Within DFT-r2SCAN, the (100) surface plane of ordered ZnSnAs0.5P1.5 (space group C2, monoclinic) (terminated by a half layer of AsP, with ZnSn beneath, from the bulk band edges) is found to have a surface IP of 5.2 eV.

Within PBEsol+D3, the (10-11) surface plane of Zn2MgN2 (space group P-3m1, trigonal) (d_slab = 10.2 Å) is found to have a surface IP of 3.6 eV.

The (100) surface of Mg3HgS4 (space group P-43m) (ending in Mg (out of MgHg) over 2 S, from the bulk band edges) was studied in DFT-HSE06, where its surface IP equals 6.0 eV.

The (11-20) surface plane of ZnNiLa2O6 (space group R-3, rhombohedral) (d_slab = 11.0 Å) was studied in DFT-PBEsol, where its surface IP equals 6.1 eV.

The (001) surface plane of In2ZnTe3Se (space group P1, triclinic) (terminated by a half layer of In, with Te beneath, from the bulk band edges) was studied in DFT-HSE06, where its surface IP equals 5.6 eV.

The (010) surface plane of ordered Sn0.5Ge0.5Te (space group Pm, monoclinic) (terminated by a half layer of GeTe, with SnTe beneath, from the bulk band edges) was studied in r2SCAN+rVV10, where its surface IP equals 4.3 eV.

Within DFT-r2SCAN, the (2-1-12) surface plane of Ga2Zn6O9 (space group P-31m, trigonal) is found to have a surface IP of 5.7 eV.

Within DFT-HSE06, the (021) surface of Sr4RhTaO8 (space group Cmmm) (ending in half a plane of Rh over O, from the bulk band edges) is found to have a surface IP of 4.2 eV.

The (001) surface plane of red ZnP2 was studied in DFT-r2SCAN, where its surface IP equals 5.2 eV.

The (10-12) surface plane of apatite-type V3Sr5O12Cl was studied in DFT-r2SCAN, where its surface IP equals 5.4 eV.

The (001) surface plane of C4H16I4N2O2Pb (space group P21/c, monoclinic) (terminated by I (out of HI), with H, H (out of HI) and H beneath, from the bulk band edges) was studied in r2SCAN+rVV10, where its surface IP equals 5.8 eV.

Within MVS, a 2D sheet of SrHI (space group P4/nmm, tetragonal) (1-layer slab) is found to have a surface IP of 7.1 eV.

Within r2SCAN+rVV10, the (110) surface plane of C9H7BrCuN3O2 (space group P-1, triclinic) (CuH-terminated, with H beneath, from the bulk band edges) is found to have a surface IP of 4.7 eV.

Within DFT-HSE06, the (001) surface of Mg2HgCdS4 (space group I-42m) (ending in half a plane of HgCd over 2 S, from the bulk band edges) is found to have a surface IP of 6.8 eV.

The (001) surface plane of LiNaCO3 (space group P1, triclinic) (Li-terminated, with Li and O beneath, from the bulk band edges) was studied in DFT-HSE06, where its surface IP equals 6.4 eV.

The (001) surface plane of ordered Cd0.5Zn0.5Te0.5Se0.5 (space group Cc, monoclinic) (terminated by Zn (out of CdZn), with TeSe beneath, from the bulk band edges) was studied in r2SCAN+rVV10, where its surface IP equals 5.5 eV.

A neutral S vacancy (next to 1 Re and 2 Ta) in a sheet of TaMoReS6 (27-atom cell) was studied in DFT-HSE06, where its IP equals 6.0 eV.

Within DFT-HSE06, the (110) surface plane of rock-salt BaSe (space group Fm-3m, cubic) (terminated by a half layer of BaSe, with BaSe beneath, from the bulk band edges) is found to have a surface IP of 4.9 eV. When BaSe (cubic, Fm-3m) is measured, the surface ionisation energy is 4.7 eV (298 K, photoelectric threshold).

Within r2SCAN+rVV10, the (10-1) surface plane of BaP2 (space group P21/c, monoclinic) (terminated by a half layer of Ba, with Ba and P beneath, from the bulk band edges) is found to have a surface IP of 3.4 eV.

Within r2SCAN+D3(BJ), a sheet of VSe2H (two layers, turned 180°, Se over Se) is found to have an IP of 5.8 eV.

A sheet of ScSb5Se6Te3 was studied in DFT-r2SCAN (remark: doubtful), where its IP equals 4.9 eV.

Within r2SCAN+D3(BJ), a 2D sheet of SiS2 (double layer, interlayer rotation 180°, S over a subsurface S site) is found to have an IP of 6.7 eV.

Within r2SCAN+rVV10, the (101) surface plane of CuLaTe2 (space group Pnma, orthorhombic) is found to have a surface IP of 5.0 eV.

A sheet of Zr2TiS3Se3 was studied in TM, where its IP equals 5.8 eV.

The (0001) surface plane of tungstenite (WS2) (space group P63/mmc, hexagonal) (S-terminated, with W beneath, from the bulk band edges) was studied in r2SCAN+rVV10, where its surface IP equals 5.3 eV. Experimentally, WS2 (R3m) has a surface ionisation energy of 5.74 eV (film, 1 layer).

Within DFT-HSE06, the (001) surface plane of TaBa2N3 (space group C2/c, monoclinic) (d_slab = 19.7 Å) is found to have a surface IP of 4.1 eV.

The (010) surface plane of double perovskite TaInSr2O6 (O-terminated, with O and SrO beneath, from the bulk band edges) was studied in DFT-HSE06, where its surface IP equals 7.6 eV.

The (110) surface plane of antifluorite Be2C (terminated by a half layer of Be2C, with Be2C beneath, from the bulk band edges) was studied in DFT-HSE06, where its surface IP equals 4.7 eV.

The (011) surface plane of monazite-type LaAsO4 (space group P21/c, monoclinic) was studied in DFT-r2SCAN, where its surface IP equals 7.4 eV.

Within r2SCAN+D3(BJ), a sheet of NbS2H (two layers, turned 180°, S over S) is found to have an IP of 6.7 eV.

Within DFT (LDA), the (010) surface plane of Pb2MgSSe2 (space group Imm2, orthorhombic) (d_slab = 8.8 Å) is found to have a surface IP of 4.6 eV.

The (10-10) surface plane of cinnabar (HgS) (space group P3221, trigonal) (terminated by a half layer of S, with Hg beneath, from the bulk band edges) was studied in r2SCAN+rVV10, where its surface IP equals 6.1 eV. Measurements on HgS (phase not stated) find a surface ionisation energy of 5.9 eV (photoelectric threshold).